Calculations on W₃TiHf₂C₂ (P3m1) ((0001) in-plane biaxial strain of +1.5%) with SCAN+rVV10 yield a near-Fermi-level density of states (DOS, window half-width ≈ 0.2 eV) of 0.906 states/eV per atom. Calculations on the (100) surface of BaNb7O9 (P4/mmm) (ending in BaNb2O5 over Nb5O4 and, on the other side, ending in Nb5O4 over BaNb2O5) with r²SCAN yield a mean specific surface energy of 1.50 J/m2 and a directionally averaged mean tensile surface stress f of 3.0 N/m. With r2SCAN+rVV10 with HSE06 band edges, we obtain for Se replacing S (SeS) in DyCsS₄ (P4/nbm) (in the growth environment that most promotes this defect) (remark: further charges may be stable) a formation energy (charge 0, Fermi level at VBM) of 0.18 eV. With r²SCAN, we obtain for BeCd₄Te₅ (R3m) (under uniaxial strain of -1% in the [0001] direction) (remark: without LO-TO splitting) a highest Γ-point phonon frequency of 466 cm^-1. Calculations on the 119Sn Mössbauer spectrum of Sn₃Pt₁₂W (P4/mmm) with r²SCAN yield a mean IS (vs. CaSnO₃ or SnO₂) of 1.37 mm/s. With r²SCAN, we obtain for Sn₂InPt₂NiCe₃ (Amm2) a minimum nickel–tin bond distance d_min of 2.70 Å, a minimum nickel–indium bond distance d_min of 2.78 Å, a minimum platinum–indium bond distance d_min of 2.94 Å and a minimum cerium–platinum bond distance d_min of 3.05 Å. With r2SCAN+rVV10, we obtain for SnScRbI₆ (P312) a hull distance of 42 meV atom⁻¹, a cohesion energy of 3.08 eV per atom, a theoretical density of 4.17 g cm⁻³ and a formation energy with SOC of -1.150 eV per atom. With r2SCAN+rVV10, we obtain for barium zirconium borate (R-3c) a net magnetization of 0.00 μB/atom. With PET-OMat-S (machine-learned potential), we obtain for TiMo2Cu (P4mm) a volume per atom of 15.0 Å^3/atom. Calculations on amorphous Si-Ca-B-O-N (cation ratio Si:Ca:B = 70:24:6, N/(N+O) = 0.16) with r2SCAN+rVV10 (remark: a learned potential made the glass) yield an average Born effective charge of B of 2.06 e, an average Born effective charge of Ca of 2.35 e, an average Born effective charge of N of -2.04 e, an average Born effective charge of O of -1.74 e and an average Born effective charge of Si of 3.11 e. With an optimally tuned hybrid with spin-orbit coupling, we obtain for mullite-type Ga₄Bi₂O₉ a calculated E_gap of 4.80 eV. In the lab, it shows a band gap of 2.75 eV (powder). With HSE06, we obtain for HgZnCd₄S₄Se₂ (Cm) a calculated E_gap of 1.83 eV.